First-principles data

r²SCAN predicts that LaRh2Sn (R-3m) has an E_above_hull of 49 meV per atom, a cohesion energy of 5.27 eV per atom, an electronic density of states at the Fermi level N(E_F) of 0.48 per eV per atom, a band value of the electronic specific heat coefficient of 4.52 mJ/(mol K²), a crystal density of 8.91 g cm⁻³ and an E_form (SOC) of -0.748 eV per atom.
r²SCAN predicts that LaRhGe2 (Cmcm) has a heat capacity per unit mass at 300 K of 0.254 J g⁻¹ K⁻¹ and an electronic heat capacity of 1.2 J/(mol K).
r²SCAN predicts that Ba2Zn6Ga3 (P-62m) has an E_above_hull of 102 meV per atom, a cohesion energy of 2.21 eV per atom, an electronic density of states at the Fermi level N(E_F) of 0.45 per eV per atom, a band value of the electronic specific heat coefficient of 11.7 mJ/(mol K²) and a crystal density of 6.03 g cm⁻³.
PBEsol+DMFT predicts that Ti2TaZn6 (10-10) (P6/mmm) (d_slab = 12.6 Å) has a Sommerfeld coefficient γ of 35.703 mJ/(mol K²).
Experiment gives Nb3Al (Pm-3n) a Sommerfeld coefficient of 31.808 mJ/(mol K²) (solid-state reacted powder, not annealed). PBEsol+DMFT predicts that A15 triniobium aluminide (Nb3Al) has a Sommerfeld coefficient γ of 19.180 mJ/(mol K²).
PBEsol+DMFT predicts that Co2Pt3 (Fmmm) has a Sommerfeld coefficient γ of 95.90 mJ/(mol K²).
PBEsol+DMFT predicts that Co3Ir3Cu2Al6 (Pm) has a Sommerfeld coefficient γ of 38.22 mJ/(mol K²).
r2SCAN+rVV10 gives TlEu2Br6 (P-31m) an E_above_hull of 16 meV per atom, a cohesion energy of 3.64 eV per atom, an electronic density of states at the Fermi level N(E_F) of 0.96 per eV per atom, a band value of the electronic specific heat coefficient of 20.34 mJ/(mol K²), a crystal density of 4.88 g cm⁻³ and an E_form (SOC) of -1.856 eV per atom.
r2SCAN+rVV10 predicts that AgAlGeTe4 (I-4) has a constant-volume heat capacity at 50 K of 79.8 J/(mol K), a constant-volume heat capacity at 100 K of 126.0 J/(mol K), a constant-volume heat capacity at 200 K of 157.5 J/(mol K), a constant-volume heat capacity at 298 K of 166.6 J/(mol K), a constant-volume heat capacity at 600 K of 172.2 J/(mol K) and a constant-volume heat capacity at 1000 K of 173.6 J/(mol K).
r2SCAN, harmonic predicts that Sc3Ru3GeSi2 (P-62m) (element: Ge) has an upper edge divided by lower edge of the lowest-frequency gap in the r2SCAN phonon spectrum (set to 1 without a gap) of 1, a zero-point energy E_ZP from r2SCAN phonons of 42.2 meV per atom, a r2SCAN vibrational entropy at 298 K of 234.9 J/(mol K), a germanium phonon band centre ω_av (r2SCAN) of 222 1/cm, a Ge-sublattice mean force constant at the r2SCAN level of 240 N/m and a r2SCAN rms vibrational amplitude of Ge per Cartesian direction at 0 K of 0.036 Å.
r2SCAN+U predicts that Ba2Mn2O5 (Imma) has an E_above_hull of 76 meV per atom, an electronic density of states at the Fermi level N(E_F) of 0.10 per eV per atom, a band value of the electronic specific heat coefficient of 2.25 mJ/(mol K²) and a crystal density of 5.79 g cm⁻³.
r²SCAN predicts that EuAl3CmO7 (Cmm2) has an E_above_hull of 2 meV per atom, a cohesion energy of 6.41 eV per atom, an electronic density of states at the Fermi level N(E_F) of 0.05 per eV per atom, a band value of the electronic specific heat coefficient of 0.14 ×10⁻⁴ k_B/K per atom, a crystal density of 6.20 g cm⁻³ and a total moment μ_tot of 0.00 μB per formula unit.
r²SCAN predicts that PrAlO3 (R-3c) has a lattice vibrational entropy at 50 K of 4.5 J/(mol K), a lattice vibrational entropy at 100 K of 19.5 J/(mol K), a lattice vibrational entropy at 200 K of 54.5 J/(mol K), a lattice vibrational entropy at 298 K of 87.0 J/(mol K), a lattice vibrational entropy at 600 K of 160.5 J/(mol K) and a lattice vibrational entropy at 1000 K of 221.0 J/(mol K).
r²SCAN gives Ta2Ni9Cu (P4/mmm) an E_above_hull of 14 meV per atom, a cohesion energy of 5.35 eV per atom, an electronic density of states at the Fermi level N(E_F) of 0.44 per eV per atom, a band value of the electronic specific heat coefficient of 12.6 mJ/(mol K²), a crystal density of 11.41 g cm⁻³ and an E_form (SOC) of -0.217 eV per atom.
r²SCAN predicts that Sr3In2GeSi (Imm2) has an E_above_hull of 53 meV per atom, a cohesion energy of 3.25 eV per atom, an electronic density of states at the Fermi level N(E_F) of 0.26 per eV per atom, a band value of the electronic specific heat coefficient of 4.27 mJ/(mol K²) and a crystal density of 4.63 g cm⁻³.
a learned potential, harmonic, at constant volume, without any electrons' part, on a structure that the potential relaxed and DFT didn't gives Re3NiSi4 (R3) a harmonic phonon heat capacity at 298 K calculated with a machine-learned potential of 174.4 J/(mol K).
r2SCAN+rVV10 predicts that MnHf8Te6 (Pmmn) has an E_above_hull of 12 meV per atom, a cohesion energy of 5.49 eV per atom, an electronic density of states at the Fermi level N(E_F) of 0.45 per eV per atom, a band value of the electronic specific heat coefficient of 15.9 mJ/(mol K²), a crystal density of 10.05 g cm⁻³ and an E_form (SOC) of -0.686 eV per atom.
r²SCAN predicts that delafossite silver indium oxide (AgInO2) has a coefficient of linear expansion at 300 K averaged over the three principal axes of 5.969 ×10⁻⁶ K⁻¹, an average Grüneisen parameter at 300 K of 0.950, a heat capacity C_p at 300 K of 82.60 J/(mol K) and an entropy at 298.15 K of 104.72 J/(mol K).
r²SCAN gives YMgCu2Ge2 (P-3m1) an E_above_hull of 21 meV per atom, a cohesion energy of 4.07 eV per atom, an electronic density of states at the Fermi level N(E_F) of 0.33 per eV per atom, a band value of the electronic specific heat coefficient of 4.62 mJ/(mol K²) and a crystal density of 6.23 g cm⁻³.
r²SCAN gives Ca6PdPt2 (Immm) an E_above_hull of 39 meV per atom, a cohesion energy of 3.80 eV per atom, an electronic density of states at the Fermi level N(E_F) of 0.26 per eV per atom, a band value of the electronic specific heat coefficient of 5.49 mJ/(mol K²), a crystal density of 4.82 g cm⁻³ and an E_form (SOC) of -0.673 eV per atom.
r2SCAN+U predicts that K2MnF6 (P63mc) has a constant-volume heat capacity at 50 K of 54.0 J/(mol K), a constant-volume heat capacity at 100 K of 106.2 J/(mol K), a constant-volume heat capacity at 200 K of 162.0 J/(mol K), a constant-volume heat capacity at 298 K of 188.1 J/(mol K), a constant-volume heat capacity at 600 K of 213.3 J/(mol K) and a constant-volume heat capacity at 1000 K of 220.5 J/(mol K).
In experiments on AsSe (monoclinic, P21/c), the density is 4.811 g/cm³. r2SCAN+rVV10 gives AsSe (Pmma) an E_above_hull of 105 meV per atom, a cohesion energy of 2.89 eV per atom, an electronic density of states at the Fermi level N(E_F) of 0.10 per eV per atom, a band value of the electronic specific heat coefficient of 0.48 mJ/(mol K²) and a crystal density of 4.34 g cm⁻³.
r²SCAN gives Mn3FeGe2 (Ibam) an E_above_hull of 8 meV per atom, a cohesion energy of 3.85 eV per atom, an electronic density of states at the Fermi level N(E_F) of 0.70 per eV per atom, a band value of the electronic specific heat coefficient of 9.90 mJ/(mol K²) and a crystal density of 6.95 g cm⁻³.
PBEsol+DMFT gives Nb10SnPb (C2/m) (uniaxially strained by -2.25% along [100], zero transverse strain) a Sommerfeld coefficient γ of 27.65 mJ/(mol K²).
r²SCAN gives Hf2MnAg (P4/mmm) an E_above_hull of 110 meV per atom, a cohesion energy of 4.73 eV per atom, an electronic density of states at the Fermi level N(E_F) of 0.61 per eV per atom, a band value of the electronic specific heat coefficient of 5.72 mJ/(mol K²), a crystal density of 12.24 g cm⁻³ and an E_form (SOC) of -0.035 eV per atom.
r²SCAN gives BaLaMg2Ru (P4/mmm) an E_above_hull of 30 meV per atom, a cohesion energy of 3.28 eV per atom, an electronic density of states at the Fermi level N(E_F) of 0.79 per eV per atom, a band value of the electronic specific heat coefficient of 9.30 mJ/(mol K²) and a crystal density of 4.70 g cm⁻³.
r²SCAN predicts that BaSrPd2Ga2 (P-3m1) has an E_above_hull of 55 meV per atom, a cohesion energy of 3.61 eV per atom, an electronic density of states at the Fermi level N(E_F) of 0.64 per eV per atom, a band value of the electronic specific heat coefficient of 9.06 mJ/(mol K²) and a crystal density of 6.19 g cm⁻³.
When Nb0.75Sb0.25 (alloy, Pm-3n) is measured, the heat capacity is 24.45 J/(mol K) (300 K, heat-pulse calorimetry). r2SCAN, quasi-harmonic to first order, at constant pressure, with the electrons' part, if any gives Nb3Sb (Pm-3n) a constant-pressure heat capacity C_p at 300 K computed with the r2SCAN functional of 96.4 J/(mol K).
r²SCAN gives SrAg2GeSe2S2 (C2) a lattice vibrational entropy at 50 K of 64.0 J/(mol K), a lattice vibrational entropy at 100 K of 144.0 J/(mol K), a lattice vibrational entropy at 200 K of 255.2 J/(mol K), a lattice vibrational entropy at 298 K of 328.8 J/(mol K), a lattice vibrational entropy at 600 K of 464.0 J/(mol K) and a lattice vibrational entropy at 1000 K of 564.8 J/(mol K).
r²SCAN predicts that HoRhGe2 (Immm) has an E_above_hull of 0.0 meV per atom, an electronic density of states at the Fermi level N(E_F) of 0.24 per eV per atom, a band value of the electronic specific heat coefficient of 2.28 mJ/(mol K²) and a crystal density of 9.23 g cm⁻³.
PBEsol+DMFT gives MnCo4 (I4/m) a Sommerfeld coefficient γ of 51.85 mJ/(mol K²).
r2SCAN+rVV10 predicts that La4N2Br (R-3m) has an E_above_hull of 26 meV per atom, a cohesion energy of 5.43 eV per atom, an electronic density of states at the Fermi level N(E_F) of 0.50 per eV per atom, a band value of the electronic specific heat coefficient of 8.19 mJ/(mol K²) and a crystal density of 6.44 g cm⁻³.